Simulation summary

[HSE06+D3] In₂Ga₂SSe₃ in Pm, no. 6, biaxial ε∥ = -1.2%, (001) plane: volume = 26.3 Å³/atom
[r²SCAN] La₃YGe₂C in Immm, no. 71: volume = 27.5 Å³/atom
[PET-MAD-S 1.6 (machine-learned potential)] CsRb₂KI₄ in Cmmm, no. 65: volume = 50.8 Å³/atom
[PET-OMAD-S (machine-learned potential)] half-Heusler TaPtGa, -1% strain applied along the [110] axis: volume = 17.9 Å³/atom
[SCAN+rVV10] wurtzite GaAs in P63mc: volume = 22.5 Å³/atom [measured: GaAs (F-43m): volume 22.59 Å³/atom (diffraction)]
[r²SCAN] ZnHg4Se5 in I-4m2: volume = 28.1 Å³/atom
[r²SCAN+rVV10] CH₃OSCl in P2₁/c, no. 14: volume = 13.1 Å³/atom
[r²SCAN+rVV10] InP0.378As0.622 in F-43m, random alloy: volume = 27.1 Å³/atom